Simulation summary

Within r2SCAN+U, triclinic TiV(PO₄)₂ (space group P1) is found to have a volume of 12.2 Å³ per atom. Within DFT-r2SCAN, rhombohedral Cu₄CdP₁₀ (space group R3m) is found to have a volume of 18.6 Å³ per atom. Within DFT-r2SCAN, W3MoFe8 (space group P3m1) is found to have a volume of 12.9 Å³ per atom. orthorhombic TiFeAl (space group Amm2) was studied in DFT-r2SCAN, where its volume equals 14.3 Å³ per atom. monoclinic CaMgN (space group C2/m) was studied in DFT-r2SCAN, where its volume equals 20.2 Å³ per atom. tetragonal Ti₂MnNiPt₂Al₂ (space group P4̄m2) was studied in DFT-r2SCAN, where its volume equals 13.8 Å³ per atom. Within r2SCAN+D3(BJ), Te4As3PSe2 (space group Cm) is found to have a volume of 26.1 Å³ per atom. CuAg (space group P21/m) was studied in DFT-PBEsol, where its volume equals 14.1 Å³ per atom. Within SevenNet-0+D3(BJ) (machine-learned potential), orthorhombic In₄AlAsSb₄ (space group Imm2) is found to have a volume of 32.5 Å³ per atom. RaSrCaMoO6 (space group F-43m) was studied in DFT-r2SCAN, where its volume equals 14.7 Å³ per atom. cubic HfAuIn (space group F4̄3m) (+2% equibiaxial strain in (001)) was studied in DFT-PBEsol, where its volume equals 22.2 Å³ per atom. Within vdW-DF3-opt2, rhombohedral CdI₂ (space group R3̄m) is found to have a volume of 35.8 Å³ per atom. In experiments on CdI2 (P3m1), the volume is 35.47 Å³/atom (diffraction). monoclinic NiVTe₄ (space group C2/m) was studied in r2SCAN+rVV10, where its volume equals 25.0 Å³ per atom. tetragonal Hf₄ZrN₄ (space group I4/m) was studied in DFT-r2SCAN, where its volume equals 13.0 Å³ per atom. Within DFT-PBEsol, tetragonal AgCuCdSnS₄ (space group I4̄) is found to have a volume of 22.2 Å³ per atom. Within DFT-PBEsol, monoclinic InAg₂Sn₄ (space group C2/m) is found to have a volume of 24.4 Å³ per atom. cubic SnGe (space group F4̄3m) (+1.5% equibiaxial strain in (001)) was studied in GFN1-xTB (tight binding), where its volume equals 28.6 Å³ per atom. Within DFT (LDA), orthorhombic Pb₂MgSnS₄ (space group Pmm2) is found to have a volume of 22.5 Å³ per atom. monoclinic NaCo₃O₆ (space group C2/m) was studied in DFT-r2SCAN, where its volume equals 11.2 Å³ per atom. Within r2SCAN+rVV10, Ag2Nb2S5 (space group C2/m) is found to have a volume of 19.4 Å³ per atom. Within DFT-r2SCAN, rhombohedral Cd₄Te₃S (space group R3m) is found to have a volume of 32.6 Å³ per atom. monoclinic Zr₅TaN₆ (space group C2/m) was studied in DFT-r2SCAN, where its volume equals 11.8 Å³ per atom. Within DFT-r2SCAN, hexagonal W₃N (space group P6₃22) is found to have a volume of 13.3 Å³ per atom. Cr12Ga2Sn (space group I4/m) was studied in MACE-MPA-0 (machine-learned potential), where its volume equals 12.7 Å³ per atom.